First-principles data

Q: What does r2SCAN give for monoclinic HfFeAl2 (P21/m)?
A: The computed band gap with SOC is 0.00 eV.

Q: What does r2SCAN+rVV10 give for YTe (P-6m2)?
A: The computed band gap with SOC is 0.00 eV.
When YTe (Fm-3m) is measured, the band gap is 0 eV (a metal, no gap).

Task: estimate the HSE06 result for trigonal Li32Hf16AsN31 (P3m1).
Answer: computed band gap with SOC 2.44 eV

Q: What does r2SCAN give for monoclinic Fe2IrPt8 (C2/m)?
A: The computed band gap with SOC is 0.00 eV.

Task: estimate the r2SCAN+rVV10 result for monoclinic Ag3RuI2Cl6 (C2/m).
Answer: computed band gap with SOC 0.00 eV

Task: estimate the r2SCAN result for KSrIrO3 (C2/m).
Answer: computed band gap with SOC 0.00 eV

Q: What does r2SCAN give for triclinic Mo2Pd4Pt3 (P-1)?
A: The computed band gap with SOC is 0.00 eV.

Task: estimate the r2SCAN result for orthorhombic dicopper tin trisulfide (Cu2SnS3) (Cmc21).
Answer: computed band gap with SOC 0.00 eV

Q: What does r2SCAN+rVV10 give for In2Te3 (C2/m)?
A: The computed band gap with SOC is 0.00 eV.
As measured, In2Te3 (sphalerite, high-temperature, F-43m) has a band gap of 1.0 eV (298 K, approximate).

Q: What does HSE06 give for a random alloy of Hf0.975Si0.025O2 (P21/c)?
A: The computed band gap with SOC is 5.68 eV and the computed direct band gap is 5.78 eV.

Task: estimate the HSE06 result for Cs3Rb4AgF8 (C2/m).
Answer: computed band gap with SOC 4.90 eV

Task: estimate the HSE06 result for the random-alloy phase of Y0.75Ga1.25O3 (C2/m) (remark: The cell didn't keep the structure that is given, since its atoms moved up to 1.2 Å from their sites, so its values are those of a distorted form).
Answer: computed band gap with SOC 4.05 eV
In experiments on undoped Ga1.25Y0.75O3 (Ia-3d), the optical gap is 5.5 eV (295 K, absorption onset).

Task: estimate the r2SCAN result for orthorhombic Ca6Ir2In (Immm).
Answer: computed band gap with SOC 0.00 eV

Task: estimate the HSE06 result for a random alloy of Lu0.25Sc0.75VO4 (I41/amd).
Answer: computed band gap with SOC 4.23 eV and computed Eg bowing factor 0.09 eV

Q: What does r2SCAN give for hexagonal Y3Mg3Rh2Pt (P-62m)?
A: The computed band gap with SOC is 0.00 eV.

Q: What does r2SCAN give for TaFe2B (Cmcm)?
A: The computed band gap with SOC is 0.00 eV.

Q: What does r2SCAN give for monoclinic PtAgAu (C2/m)?
A: The computed band gap with SOC is 0.00 eV.

Task: estimate the r2SCAN result for tetragonal PuScSn6 (P4/mmm).
Answer: computed band gap with SOC 0.00 eV

Task: estimate the r2SCAN result for rhombohedral Ti3Nb3Pt2 (R32).
Answer: computed band gap with SOC 0.00 eV

Q: What does r2SCAN give for tetragonal Sc4Mg3Hf (P4/mmm)?
A: The computed band gap with SOC is 0.00 eV.

Task: estimate the HSE06 result for the random-alloy phase of In0.7Sc1.3Ge2O7 (C2/m) (remark: The cell didn't keep the structure that is given, since the atoms of one kind of site moved 0.09 Å together, so its values are those of a distorted form).
Answer: computed band gap with SOC 5.09 eV

Q: What does HSE06 give for GaSi2Te6 (C2/c)?
A: The computed band gap with SOC is 0.00 eV.

Task: estimate the HSE06 result for triclinic Ba3SrCa2W2O12 (P1).
Answer: computed band gap with SOC 4.41 eV

Task: estimate the HSE06 result for the random-alloy phase of CuSc0.633In0.367O2 (R-3m).
Answer: computed band gap with SOC 2.93 eV, smallest direct gap among the calculated k-points 3.97 eV and computed Eg bowing factor 1.20 eV